Within r²SCAN, zinc-blende CdTe (space group F-43m) (at 1 GPa) (remark: doubtful: two programs disagree under PBEsol) is found to have a mean linear thermal expansivity at 300 K of 4.254 ×10⁻⁶ K⁻¹. In the lab, CdTe (F-43m) at ambient pressure shows a linear thermal expansion coefficient of 5 10⁻⁶/K (300 K).